Computed values

DFT-PBEsol run on CaMg2Bi2 (space group P-3m1) finished: volume = 29.5 Å³/atom; vs lab value: volume = 29.76 Å³/atom (diffraction)
DFT (r2SCAN) run on SrPtHg8 (space group P4/mmm) finished: volume = 24.5 Å³/atom
DFT (r2SCAN) run on SnCN2 (space group Pna2_1) finished: volume = 17.2 Å³/atom
r2SCAN+rVV10 run on BaThAlP3 (space group Cmcm) finished: volume = 26.8 Å³/atom
DFT (r2SCAN) run on L10 TiAl finished: volume = 16.1 Å³/atom
DFT (r2SCAN) run on TlAuF6 (space group R-3m) finished: volume = 16.0 Å³/atom; vs lab value: TlAuF6 (P41212): volume = 14.27 Å³/atom (diffraction)
DFT (r2SCAN) run on Ba2PdTeO6 (space group I4/m) finished: volume = 14.6 Å³/atom
r2SCAN+D4 run on NbOBr2 (space group P-1) finished: volume = 23.3 Å³/atom
DFT-PBE run on EuNi5 (space group P6/mmm) finished: volume = 14.1 Å³/atom; vs lab value: volume = 13.73 Å³/atom (diffraction)
DFT-PBEsol run on C15 CaNi2 (space group Fd-3m) finished: volume = 14.7 Å³/atom
DFT (r2SCAN) run on Ca2RhSi3 (space group P6/mmm) finished: volume = 20.5 Å³/atom
DFT (r2SCAN) run on Li5AuO4 (space group Fddd) finished: volume = 10.1 Å³/atom
DFT (r2SCAN) run on β-CoAl, [110] axis strained uniaxially by +2.25% finished: volume = 11.4 Å³/atom
DFT (r2SCAN) run on In(OH)3 (space group R3c) finished: volume = 9.3 Å³/atom
DFT (r2SCAN) run on LaIrSiP (space group P4/nmm) finished: volume = 20.4 Å³/atom
DFT (LDA) run on tetragonal perovskite PbTiO3, -0.8% (001) biaxial strain finished: volume = 12.1 Å³/atom; vs lab value: unstrained PbTiO3 (P4mm): volume = 12.63 Å³/atom (diffraction)
r2SCAN+rVV10 run on Hf5Sn2Te3Se9 (space group Pm) finished: volume = 28.3 Å³/atom
r2SCAN+rVV10 run on CaBiO2Br (space group P2_1/m) finished: volume = 20.7 Å³/atom
r2SCAN+rVV10 run on BaLuInTe4 (space group Pnma) finished: volume = 33.4 Å³/atom
MACE-MPA-0 (machine-learned potential) run on MgPb3S4 (space group Pm-3m) finished: volume = 25.5 Å³/atom
PBE+D3(BJ) run on rocksalt CaO (space group Fm-3m), pressurized to 15 GPa finished: volume = 12.3 Å³/atom; vs lab value: CaO (Fm-3m) at ambient pressure: volume = 13.92 Å³/atom (300 K, diffraction)
r2SCAN+U run on Rb3Cr4F12 (space group P1) finished: volume = 14.8 Å³/atom
BEEF-vdW run on Cs2NaSb (space group P6_3/mmc) finished: volume = 49.4 Å³/atom
GFN1-xTB (tight binding) run on zinc-blende BeSe (space group F-43m), -0.75% biaxial strain in the (001) plane finished: volume = 16.8 Å³/atom